Calculated properties

We ran DFT-HSE06 on Y3PdNiCuAl3 (space group P-6) and found that its calculated E$_{g}$ is 0.0 eV.

We ran r2SCAN+U+rVV10 on FrTiBr$_{3}$ (space group C2/m) and found that its calculated E$_{g}$ is 1.9 eV.

We ran DFT-HSE06 on Ag2SeO4 (space group I-42m) and found that its calculated E$_{g}$ is 1.8 eV.

When BaTi$_{2}$O$_{5}$ (space group Pnma) (+1.5% (100) biaxial strain, out-of-plane dimension fixed) is calculated with B3PW91, the calculated E$_{g}$ is 4.7 eV. Experimentally, BaTi2O5 (C2) has an optical gap of 3.4 eV (roughly, at an unstated temperature, from the optical absorption edge, on a single crystal).